Computed values

[PW91] Ni₃B in #167 (remark: without LO-TO splitting): highest-frequency Γ mode without LO–TO splitting = 663 cm-1
[PBE] Cs₂ReI₆ in #225: calculated density = 4.88 g cm⁻³, E_hull (compound itself excluded from the hull) = 31 meV per atom, E_coh per atom = 2.63 eV per atom
[PBEsol] CH₂N₂ in #43: calculated lowest direct bandgap = 5.15 eV
[PBE+D3(BJ)] MoSeTe in #186, (0001)-plane biaxial strain: -0.5%: static dielectric constant ε0 = 18
[r2SCAN] WC-type MoP, +4.5% biaxial strain parallel to (101̄0), zero out-of-plane strain: softest optical mode frequency at q = 0 (negative if unstable) = 321.1 cm-1
[HSE06] K₃Be₂F₇ in #5: calculated lowest direct bandgap = 9.39 eV
[HSE06] wurtzite CdS in #186: calculated VBM–CBM gap = 2.0 eV [experiment: band gap 2.42 eV]
[PET-OMAD-S (machine-learned potential)] GaAl2NAs2 in I-4m2: mean atomic volume = 18 Å³/atom